{"compound": "NaCu4As2", "space_group": "R-3m", "method": "DFT (r2SCAN)", "atomic volume [Å3/atom]": 16.2}
{"compound": "K2AuF5", "space_group": "Cmcm", "method": "PBE+D3(BJ)", "remark": "doubtful", "total (electronic + ionic) dielectric constant": 4.4}
{"compound": "ordered AgIn0.5Ga0.5", "space_group": "P4/mmm", "method": "DFT (r2SCAN)", "ρ [g/cm3]": 8.841, "mean nearest-neighbour (NN) spacing [Å]": 2.958, "length of lattice vector a [Å]": 4.183, "unit-cell parameter c [Å]": 4.297, "average Ga-site bond length (12 nearest neighbors) [Å]": 2.985}
{"compound": "DyCu2In", "space_group": "Fm-3m", "method": "DFT (r2SCAN)", "E_form [eV atom⁻¹]": -0.38}
{"compound": "Ca2B2O5", "space_group": "P21/c", "method": "DFT (r2SCAN)", "separation ΔE between the top valence band and the next lower band at the hole band edge [eV]": 0.07, "smallest splitting between the lowest and next conduction bands near the conduction band minimum [eV]": 0.41, "minimum splitting between the top two valence bands near the VBM [eV]": 0.00, "splitting between the spin-up and spin-down conduction band minima [eV]": 0.00, "depth of the highest opposite-spin valence state below the valence band maximum [eV]": 0.00}
{"compound": "Tl2MnSe4", "space_group": "I-4c2", "method": "DFT (r2SCAN)", "ρ [g/cm3]": 5.36, "ΔE vs. competing phases [meV per atom]": 123, "cohesion energy [eV atom⁻¹]": 2.88}
{"compound": "MnRh3P", "space_group": "P4/nmm", "method": "DFT (r2SCAN)", "rms group velocity of electrons at the Fermi energy [10⁵ m/s]": 3.71}
{"compound": "SrY2Al2O7", "space_group": "I4/mmm", "method": "r²SCANh", "magnetization M [μ_B/atom]": 0.00}
{"compound": "CaIr4Zn2As2", "space_group": "I4/mmm", "method": "DFT (r2SCAN)", "bulk modulus B0 [GPa]": 151}
{"compound": "(SeOCl2)(PO2Cl3)", "space_group": "P1", "method": "r²SCAN+rVV10", "calculated lowest direct bandgap [eV]": 3.40}
{"compound": "SnGeSi6", "space_group": "R3m", "method": "PET-OMAD-S (machine-learned potential)", "lowest q = 0 optical phonon frequency ν_opt (minus sign if imaginary) [cm-1]": 76.48}
{"compound": "vacancy-ordered double perovskite Rb2SnCl6", "space_group": "Fm-3m", "system": "at 1 GPa", "method": "DFT (PBEsol)", "atomic volume [Å3/atom]": 26.7, "lab value": "Rb2SnCl6 (Fm-3m) at ambient pressure: volume = 28.94 Å³/atom (diffraction)"}